Within GGA-PBEsol, tetragonal Ag1 Cd2 In1 Se4 [I-42m] is found to have a lattice constant a of 6.084 Å, a lattice constant c of 12.02 Å, a density of 5.699 g/cm³ and a mean distance to the nearest neighbour of 2.614 Å.
Within r²SCAN, orthorhombic Ge2 Mo1 Si2 Ti1 [Amm2] (uniaxial strain ∥ [001]: +2%) is found to have a lattice constant a of 4.597 Å, a lattice constant b of 4.626 Å, a lattice constant c of 8.294 Å, a density of 6.501 g/cm³, a mean distance to the nearest neighbour of 2.666 Å and a shortest distance from Si to its first shell of neighbours of 2.661 Å.
Within rVV10, trigonal Mo3 S6 Se2 V1 [P3m1] is found to have a lattice constant a of 3.251 Å and a lattice constant c of 24.92 Å.
Within revPBE, rock-salt sodium hydride is found to have a lattice constant a of 4.918 Å. As measured, it has a = 4.879 Å (fcc).
Within r²SCAN, tetragonal dihafnium silicide (Hf2Si) [I4/mcm] is found to have a lattice constant a of 6.559 Å, a lattice constant c of 5.170 Å, a density of 11.50 g/cm³, a mean distance to the nearest neighbour of 2.723 Å and a mean distance from Hf to its 15 nearest neighbours of 3.167 Å. In the lab, it shows a = 6.48, c = 5.21 Å (tetragonal) and a density of 11.49 g/cm³ (Al2Cu type).
2H-tungsten diselenide [P63/mmc] was studied in GGA-PBE, where its lattice constant a equals 3.321 Å and its lattice constant c equals 15.304 Å. Experimentally, it has a = 3.28 Å.
cubic Pt1 Si2 [Fm-3m] was studied in r²SCAN, where its lattice constant a equals 5.765 Å, its density equals 8.711 g/cm³, its mean distance to the nearest neighbour equals 2.496 Å and its mean distance from Si to its 4 nearest neighbours equals 2.496 Å.
orthorhombic Cu1 Hf1 Mg1 Zn1 [Imm2] was studied in GGA-PBEsol, where its lattice constant a equals 4.486 Å, its lattice constant b equals 4.490 Å, its lattice constant c equals 6.378 Å, its density equals 8.575 g/cm³, its mean distance to the nearest neighbour equals 2.752 Å and its mean distance from Zn to its 8 nearest neighbours equals 2.753 Å.
Within r²SCAN, cubic lead(II) selenide (PbSe) [Pm-3m] is found to have a lattice constant a of 3.765 Å, a density of 8.905 g/cm³, a mean distance to the nearest neighbour of 3.260 Å, a shortest distance from Pb to its first shell of neighbours of 3.260 Å and a longest distance from Pb to its first shell of neighbours of 3.260 Å. Experimentally, PbSe (Fm-3m) has a density of 8.1 g/cm³ (300 K).
Within MS2, K4Si23 clathrate is found to have a lattice constant a of 10.247 Å. In experiments on it, a = 10.3 Å (diffraction).
Within r²SCAN, a Pb-on-Sn substitution in hexagonal Au2 Ba1 Sn1 [P63/mmc] (substitution level 1/8) is found to have a lattice constant a of 4.797 Å, a lattice constant c of 11.27 Å, a mean distance from the doped site to its 6 nearest neighbours of 2.951 Å and a change in volume per atom of 0.636 %.
monoclinic I3 Sc2 [C2/m] was studied in r²SCAN+D3(BJ), where its lattice constant a equals 18.32 Å, its lattice constant b equals 3.859 Å, its lattice constant c equals 10.42 Å and its β of the conventional cell equals 110.8 °.
Within rVV10, triclinic C4H5NO4Se [P-1] (uniaxial strain ∥ [010]: +1.6%) is found to have a lattice constant a of 6.495 Å, a lattice constant b of 7.589 Å, a lattice constant c of 7.570 Å, a density of 2.211 g/cm³, a mean distance to the nearest neighbour of 1.253 Å and a shortest distance from O to its first shell of neighbours of 1.248 Å.
Within r²SCAN, a Sr-on-La substitution (next to 3 Rh) in rhombohedral Co1 La8 Rh3 [R-3m] (substitution level 1/16) is found to have a lattice constant a of 8.435 Å, a lattice constant c of 18.68 Å, a mean distance from the doped site to its 3 nearest neighbours of 3.048 Å and a change in volume per atom of 1.364 %.
Within r²SCAN, Sr2ZrPt3Sb4 [P-4m2] is found to have a lattice constant a of 4.614 Å, a lattice constant c of 11.45 Å, a density of 9.119 g/cm³, a mean distance to the nearest neighbour of 2.883 Å, a shortest distance from Pt to its first shell of neighbours of 2.683 Å and a longest distance from Pt to its first shell of neighbours of 2.833 Å.
tetragonal Cd2 Hg2 S5 Zn1 [I-4m2] ((001) in-plane biaxial strain of -1%) was studied in HSE, where its lattice constant a equals 4.052 Å, its lattice constant c equals 29.60 Å, its density equals 5.819 g/cm³, its mean distance to the nearest neighbour equals 2.492 Å, its shortest distance from S to its first shell of neighbours equals 2.381 Å and its longest distance from S to its first shell of neighbours equals 2.552 Å.